Calculated properties

Task: estimate the PBEsol result for Ca2ZnN2 [I4/mmm, No. 139].
Answer: isotropic shear modulus μ (Hill approximation) 48.10 GPa, VRH Young's modulus 122.1 GPa, C11 161.0 GPa, C12 35.61 GPa and C13 44.26 GPa

Task: estimate the r2SCAN result for Li2HfN2 [P-3m1, No. 164].
Answer: calculated energy gap 2.27 eV

Q: What does r2SCAN+rVV10 give for Hg2UO4 [C2/m, No. 12]?
A: The modulus of elasticity in shear is 30 GPa and the tensile modulus is 81 GPa.

Q: What does r2SCAN give for Cs2KTiF6 [Fm-3m, No. 225] (remark: the magnetic order is undecided)?
A: The highest magnetic moment on any atom is 0.70 Bohr magnetons, the Js is 0.06 T and the min(E_non-FM) − EFM is 0.0 meV per magnetic atom.

Q: What does PBE+D3(BJ) give for a 2D sheet of MoSeTe [R3m, No. 160] (3 monolayers)?
A: The cleavage energy Ecl is 0.66 J/m2.

Q: What does PET-OMAD-S (machine-learned potential) give for GaSb ((001) in-plane biaxial strain of -1.2%)?
A: The volume per atom is 28.2 Å^3/atom.

Task: estimate the PBEsol result for PbBeGeO4 [Cc].
Answer: mass per unit volume 6.41 g/cm³

Task: estimate the r2SCAN+rVV10 result for Cs2AgRhCl6 [P4/mmm].
Answer: mass per unit volume 4.41 g/cm³, energy relative to competing phases 43 meV/atom, cohesion energy 3.31 eV atom⁻¹ and total density of states (TDOS) at EF 0.25 per eV per atom

Q: What does DD-RSH-CAM with spin-orbit coupling give for Zn2P2Se6 [R-3, No. 148]?
A: The calculated energy gap is 2.55 eV.

Task: estimate the r2SCAN result for the (0001) surface of SrLa4Ti4O15 [P3c1].
Answer: surface energy γ 0.97 J/m2

Task: estimate the r2SCAN+rVV10 result for BaSrPt [F-43m, No. 216].
Answer: mass per unit volume 6.66 g/cm³, energy relative to competing phases 31 meV/atom, cohesion energy 4.07 eV atom⁻¹ and total density of states (TDOS) at EF 0.34 per eV per atom

Q: What does HSE06 give for Li2Lu2CdTe5 [P3m1, No. 156]?
A: The volume per atom is 29.3 Å^3/atom.

Q: What does MACE-MPA-0 (machine-learned potential) give for Zr2HfCN2 [I4/mmm, No. 139]?
A: The isotropic shear modulus μ (Hill approximation) is 167.2 GPa, the VRH Young's modulus is 414.6 GPa, the C11 is 492.8 GPa, the C12 is 190.3 GPa, the C13 is 127.1 GPa and the C33 is 516.8 GPa.

As measured, YTl3 (Pm-3m) has a volume of 25.71 Å³/atom (diffraction).
Q: What does PBEsol, at 300 K with vibrations give for L12 YTl3?
A: The vibrationally corrected PBEsol equilibrium volume at room temperature is 26.03 Å^3/atom.

Task: estimate the optB88-vdW result for a 2D sheet of LiNH2O3 [P21/c, No. 14] (2 monolayers).
Answer: cleavage energy Ecl 0.72 J/m2

Task: estimate the PBEsol result for HfPtSi [F-43m, No. 216].
Answer: ΔHf -1.04 eV atom⁻¹